Calculated properties

Mg2CdZn2Se5 (space group No. 160), (0001) plane strained biaxially by +1.5% / GGA-PBEsol / lowest Γ-point phonon frequency excluding acoustic modes (imaginary reported as negative) 31.15 cm^-1
hydrogen iodide (space group No. 36), at 1 GPa / HSE06+D3 / lowest Γ-point phonon frequency excluding acoustic modes (imaginary reported as negative) 40.90 cm^-1
Ta3W5 (space group No. 119) / GGA-PBEsol / lowest Γ-point phonon frequency excluding acoustic modes (imaginary reported as negative) 124.5 cm^-1 / phonon-limited basal-plane resistivity at 300 K 3.926 uOhm cm / phonon resistivity ρph parallel to c at T = 300 K 4.738 uOhm cm / electron-phonon coupling constant λ 0.185 / electron mean free path at 300 K 23.02 nm
Pd2NiRu5 (space group No. 139) / GGA-PBEsol / lowest Γ-point phonon frequency excluding acoustic modes (imaginary reported as negative) 92.25 cm^-1
Ru5RhAl6 (space group No. 123) / PET-OMat-S (machine-learned potential) / lowest Γ-point phonon frequency excluding acoustic modes (imaginary reported as negative) 69.03 cm^-1
TaTiMo2 (space group No. 12) / HSE / lowest Γ-point phonon frequency excluding acoustic modes (imaginary reported as negative) 126.6 cm^-1
CdBe2S2Se (space group No. 44), +0.8% uniaxial deformation along [100] / GGA-PBEsol / lowest Γ-point phonon frequency excluding acoustic modes (imaginary reported as negative) 83.14 cm^-1 / average high-frequency dielectric constant 6.219 / orientationally averaged refractive index in the long-wavelength limit 2.494
AlBiSe (space group No. 11), -2.4% uniaxial deformation along [010] / r2SCAN+D3(BJ) / lowest Γ-point phonon frequency excluding acoustic modes (imaginary reported as negative) 49.54 cm^-1
NaCd2AlS4 (space group No. 121), constrained to the NaMg2AlS4 lattice / HSE / lowest Γ-point phonon frequency excluding acoustic modes (imaginary reported as negative) 63.67 cm^-1
Sc2InAlN4 (space group P3m1) / GGA-PBEsol / lowest Γ-point phonon frequency excluding acoustic modes (imaginary reported as negative) 83.91 cm^-1 / average high-frequency dielectric constant 6.438 / orientationally averaged refractive index in the long-wavelength limit 2.537 / extraordinary minus ordinary refractive index 0.067
ScNi2Ga7 (space group No. 139) / SevenNet-0 (machine-learned potential) / lowest Γ-point phonon frequency excluding acoustic modes (imaginary reported as negative) 46.74 cm^-1
LaMo2Ga2C (space group No. 123) / HSE12s / lowest Γ-point phonon frequency excluding acoustic modes (imaginary reported as negative) 131.3 cm^-1
CaAlLaGa (space group No. 216) / PET-OMat-S (machine-learned potential) / lowest Γ-point phonon frequency excluding acoustic modes (imaginary reported as negative) 108.4 cm^-1
K3Ta2NbO9 (space group No. 164) / MACE-MPA-0 (machine-learned potential) / lowest Γ-point phonon frequency excluding acoustic modes (imaginary reported as negative) -115.0 cm^-1
Y3InN (space group Pm-3m), +2.25% biaxial strain in the (001) plane, other dimensions held / r²SCAN / lowest Γ-point phonon frequency excluding acoustic modes (imaginary reported as negative) 102.2 cm^-1 / phonon-limited basal-plane resistivity at 300 K 28.20 uOhm cm / phonon resistivity ρph parallel to c at T = 300 K 29.06 uOhm cm / electron-phonon coupling constant λ 0.224 / electron mean free path at 300 K 8.792 nm
bismuth oxyselenide (space group No. 139), under +3.6% shear between [100] and [001] / r²SCAN / lowest Γ-point phonon frequency excluding acoustic modes (imaginary reported as negative) 28.61 cm^-1 / directionally averaged lattice thermal conductivity κL at 300 K 1.821 W/(m K) / lattice thermal conductivity perpendicular to the c axis at 300 K 2.207 W/(m K) / lattice thermal conductivity κL along c at 300 K 1.049 W/(m K) / isotropic average of the lattice thermal conductivity tensor at 300 K in the absence of isotopic disorder 1.827 W/(m K) [measured: unstrained Bi2O2Se (I4/mmm): thermal conductivity 1 W/(m K) (polycrystal, 295 K, measured total); unstrained Bi2O2Se (I4/mmm): thermal conductivity 1.74 W/(m K) (single crystal, in the basal plane, 300 K, frequency-domain thermoreflectance), thermal conductivity 0.92 W/(m K) (single crystal, along c, 300 K, frequency-domain thermoreflectance)]